Ir2ZnAl (P4/mmm) was studied in r2SCAN meta-GGA, where its mean atomic volume equals 13.4 Å3/atom.
Bi2OSe2 (P2_1/c) was studied in r2SCAN+rVV10, where its net magnetic moment μ equals 0.00 μ_B/atom.
Li2ZnSn (F-43m) was studied in r2SCAN meta-GGA, where its ΔH_f equals -0.36 eV/atom.
B2 CoAl (Pm-3m) (+1.6% biaxial strain in the (001) plane) was studied in DFT (PBEsol), where its electrical resistivity at 300 K equals 4.3 μΩ cm. Measurements on unstrained CoAl (Pm-3m) find a resistivity of 16.6 μΩ cm.
LaAl2Ge2 (P-3m1) was studied in DFT (PBE), where its mean atomic volume equals 22.8 Å3/atom. As measured, it has a volume of 22.43 Å³/atom (diffraction).
SmPdSn (Pnma) was studied in r2SCAN, harmonic, where its r2SCAN ratio of the top to the bottom of the first phonon gap (1 if gapless) equals 1.12, its phonon cutoff frequency from r2SCAN equals 187 cm-1, its lowest optical phonon frequency ω_opt(Γ) in r2SCAN (< 0 if imaginary) equals 59 cm-1, its average vibrational frequency of Sn (r2SCAN) equals 125 cm-1, its 1D u_rms(Sn) at 298 K (r2SCAN) equals 0.088 Å and its 1D u_rms(Sn) at 0 K (r2SCAN) equals 0.0373 Å.
Zn3SeTe2 (I-4m2) was studied in SevenNet-0 (machine-learned potential) (remark: without LO-TO splitting), where its maximum zone-center phonon frequency (no LO-TO splitting) equals 191 cm-1.
CoRhP (Pnma) was studied in DFT (PBE), where its max. atomic moment equals 0.16 Bohr magnetons, its saturation magnetic polarisation J_s equals 0.06 T, its magnitude of the spin polarisation P at the Fermi energy equals 25 % and its E(lowest non-FM order) − E(FM) equals 0.0 meV per magnetic atom.
CuAl3 (R-3m) was studied in PET-OMAD-S (machine-learned potential), where its bulk modulus equals 85 GPa.
alpha-quartz SiO2 (P3221) was studied in DFT (PBE), where its theoretical smallest valence-to-conduction band separation at the same k-point equals 5.98 eV. In the lab, SiO2 (P42/mnm) shows an optical gap of 8.75 eV (single crystal, 290 K, optical absorption threshold).
Within PBEsol with the coupling to phonons, La3BiN (Pm-3m) is found to have a γ of 20.72 mJ/(mol K²).
K2TcI6 (P2_1/c) was studied in r2SCAN+rVV10, where its max. atomic moment equals 2.37 Bohr magnetons, its saturation magnetic polarisation J_s equals 0.00 T and its E(lowest non-FM order) − E(FM) equals -10 meV per magnetic atom.
Ga3AlAs4 (I-42m) was studied in PBEsol+D3(BJ), where its effective mass of electrons equals 0.06 m_e.
Mg2Pd5CdBi2 (R3m) was studied in r2SCAN meta-GGA, where its ΔH_f equals -0.44 eV/atom.
BeSiS (Pnma) was studied in r2SCAN meta-GGA, where its optical permittivity ε_opt equals 7.94, its frequency of the lowest Γ-point optical mode equals 107 cm-1, its max. Gamma-point phonon frequency (incl. LO/TO splitting) equals 643 cm-1 and its mean infrared-active phonon frequency equals 421 cm-1.
Within PET-MAD-S 1.6 (machine-learned potential), AuPdIn (F-43m) (remark: without LO-TO splitting) is found to have a maximum zone-center phonon frequency (no LO-TO splitting) of 155 cm-1.
K2AuAs (Cmcm) was studied in r2SCAN meta-GGA, where its optical dielectric constant calculated with r2SCAN equals 6.62.
Within r2SCAN meta-GGA, Na2AgSbS4 (I-42m) is found to have a theoretical smallest valence-to-conduction band separation at the same k-point of 1.77 eV.
CaGaN (P4/nmm) was studied in phonons alone in PBEsol, at 300 K, where its electron MFP at 300 K equals 18.2 nm.
ZrGeTe (P4/nmm) was studied in r2SCAN+rVV10, where its mean atomic volume equals 22.8 Å3/atom. When it is measured, the volume is 21.42 Å³/atom (diffraction).
KRh2Sb2 (I4/mmm) was studied in r2SCAN+rVV10, where its density equals 6.60 g/cm^3, its E_compound − E_competing phases equals -19 meV per atom, its atomization energy per atom equals 4.16 eV/atom and its DOS at the Fermi level equals 0.34 per eV per atom.
Within r2SCAN meta-GGA, Na2Sb(AsF6)F6 (P312) is found to have a density of 3.51 g/cm^3, an E_compound − E_competing phases of 3 meV per atom and an atomization energy per atom of 3.79 eV/atom.
fluorite-type NiSi2 was studied in r2SCAN meta-GGA, where its density equals 4.89 g/cm^3, its E_compound − E_competing phases equals -30 meV per atom, its atomization energy per atom equals 5.01 eV/atom and its DOS at the Fermi level equals 0.27 per eV per atom. In experiments on it, the density is 4.83 g/cm³.
Within HSE06 hybrid DFT, BiTeCl (P6_3mc) is found to have a theoretical band-gap energy of 1.74 eV. In the lab, it shows a band gap of 0.7 eV (polar hexagonal layered, optical spectroscopy).